Computed values

At the r²SCAN level, Al2GaPdIr2Ti3 (No. 38) shows a density of states at the Fermi level with spin-orbit coupling of 0.23 per eV per atom.
According to r2SCAN+rVV10, Cs5Br4Cl (Immm) (remark: without LO-TO splitting) has a maximum zone-center phonon frequency (no LO-TO splitting) of 123 cm⁻¹.
According to r2SCAN+SOC, K2OsO6H4 (No. 139) has a spin-splitting energy ΔE (VB) of 0.00 meV, a valence-band spin-splitting coefficient α of 0.00 eV Å, a conduction-electron spin splitting of 0.00 meV and a conduction-band spin-splitting coefficient α of 0.00 eV Å.
According to r²SCAN, AgPd2Y6 (No. 71) has a width of the hyperbolic region of 0.00 eV and an avg. Im ε_inter for λ from 800 to 2500 nm of 39.
According to HSE06, Cu2AgAu (No. 123) has an elastic stiffness c13 of 115.5 GPa, an elastic stiffness c33 of 128.3 GPa, an elastic stiffness c44 of 63.99 GPa, a VRH Poisson's ratio of 0.380, a polycrystalline longitudinal elastic wave velocity v_l of 3.669 km s⁻¹ and a polycrystalline shear wave velocity of 1.614 km s⁻¹.
At the r²SCAN level, CdO (R3m) (+1% uniaxial strain along [0001]) (remark: doubtful: the gap is so narrow that the bands may be crossed or inverted) shows a computed E_gap of 0.1 eV. Experiment gives unstrained CdO (rocksalt, Fm-3m) a band gap of 0.84 eV (300 K, indirect).
At the r2SCAN+rVV10 level, L10 PtFe shows an atomization energy per atom of 5.86 eV atom⁻¹.
According to r²SCAN, Sc7C2Cl10 (No. 12) has a g(E_F) of 0.23 per eV per atom.
At the r2SCAN+U level, CaCrNpO6 (P-31c) shows a Curie temperature of 17 K, a magnetic ordering temperature in the mean-field approximation of 25 K, a θ_CW of 25 K, a total magnon bandwidth W_mag of 6.2 meV, a spin-wave stiffness constant D of 15 meV Å² and an A_exch of 0.15 pJ/m.
At the PBEsol level, TaNb2Hg6In3 (Cmmm) (on the lattice of TaNb2Au6In3) shows a softest optical mode frequency at q = 0 (negative if unstable) of 63.49 cm⁻¹.
According to HSE06+SOC, electrons in Zn2SnF6 (P-31m) has a largest ratio of power factor to scattering time at 600 K with a thermopower of at least 100 μV/K in magnitude of 8.5 ×10¹⁰ W/(m K² s) and a largest ratio of power factor to scattering time at 900 K with a thermopower of at least 100 μV/K in magnitude of 19 ×10¹⁰ W/(m K² s).
At the r2SCAN on a learned potential's paths level, La hopping between interstitial positions in Y3LaO6 (No. 206) (ion charge: 3, path: the easiest) shows a migration energy ΔE_m of 1.04 eV.
According to r2SCAN+rVV10, C7H11Cl4N2Sb (No. 15) has a n(N 2p) per atom summed over filled states of 3.2, a centroid of the occupied N 2p PDOS (E_VBM = 0) of -5.79 eV, a n(H 1s) per atom summed over filled states of 0.6, a centroid of the occupied H 1s PDOS (E_VBM = 0) of -5.79 eV, a n(Sb 5s) per atom summed over filled states of 1.9 and a centroid of the occupied Sb 5s PDOS (E_VBM = 0) of -7.11 eV.
According to HSEsol, Pt2Fe (No. 194) has a computed E_gap of 0.0 eV.
According to r²SCAN, Ni15Al4Sn (P4/mmm) has a spontaneous magnetization of 0.20 T and a spin polarization P at the Fermi energy of -62 %.
At the r²SCAN level, C-type Gd2O3 (for T = 300 K) shows a monoisotopic lattice thermal conductivity of 11 W/(m·K), a κ_L at 100 nm grain size of 5.0 W/(m·K), a C_V per unit volume of 2.20 MJ/(m³ K) and a heat-capacity-weighted anharmonic linewidth-to-frequency ratio in percent of 1.5.
At the r2SCAN+rVV10 level, Sr3AsP (No. 14) (for T = 300 K) shows a cubic anharmonic force as a percentage of the harmonic force at classical thermal displacements of 18, a four-phonon percentage of the total scattering rate of heat-carrying phonons of 8 and a coherences' conductivity κ_C as a percentage of total lattice thermal conductivity of 15.
At the r²SCAN level, MnAlGe (Pnma) shows a V/N of 14 Å³ per atom. As measured, MnAlGe (P4/nmm) has a volume of 15.15 Å³/atom (diffraction).
At the r²SCAN level, V2RbSbO8 (No. 62) shows a mean Bader basin volume V_Bader of Rb of 25.4 Å³, a mean Bader basin volume V_Bader of V of 7.6 Å³, a mean Bader basin volume V_Bader of Sb of 8.8 Å³ and a mean Bader basin volume V_Bader of O of 16.2 Å³.
At the r²SCAN level, Sc2N (No. 164) shows a V/N of 16 Å³ per atom.
According to revTPSS, Cr4TaTi (No. 216) has a formation energy of -0.1 eV atom⁻¹.
According to r2SCAN with HSE06's shift, Sn18.9Si9.6In5.8O65.7 glass (remark: a learned potential made the glass) has a computed Tauc gap of 2.821 eV and a n(633 nm) of 1.921.
According to evGW0@r2SCAN, Ca5S4Se (No. 12) has a computed minimum direct energy gap of 4.919 eV.
According to r2SCAN+rVV10 with HSE06 band edges, Br vacancy in RbTi2Br9 (P2/c) (site 4g at 0.29 0.4 0.45) (remark: further charges may be stable) has a no-phonon line energy for hole trapping by the defect in charge state 0 of 1.67 eV, a d_FC (hole capture, initial charge state 0) of 0.49 eV, an average vibrational quantum for hole capture by a center of charge 0 of 32 meV, a lower-bound Huang-Rhys factor for capture of a hole by the defect with charge 0 of 15.3, a ΔE_b (classical, nonradiative hole capture, q = 0) of 0.71 eV and a PL peak position for radiative hole capture by the 0 charge state of 1.18 eV.